LiEuPSe4 (Ama2): theory against experiment

### Band gap
| source | value | notes |
|---|---|---|
| B3LYP, on the r2SCAN+rVV10 structure | 1.60 eV | calculated |
| PBE | 0.07 eV | calculated |
| optB86b-vdW | 0.06 eV | calculated |
| r2SCAN0, on the r2SCAN+rVV10 structure | 2.36 eV | calculated |
| revPBE+D3 | 0.06 eV | calculated |
| PBEsol | 0.06 eV | calculated |
| r2SCANh, on the r2SCAN+rVV10 structure | 0.79 eV | calculated |
| LDA | 0.00 eV | calculated |
| PBE0 | 2.49 eV | calculated |
| optB88-vdW | 0.06 eV | calculated |
| BEEF-vdW | 0.15 eV | calculated |
| HSEsol | 1.48 eV | calculated |
| HSE06 | 1.37 eV | calculated |
| r2SCAN | 0.10 eV | calculated |
| expt. | 2.0 eV | optical gap, at an unstated temperature |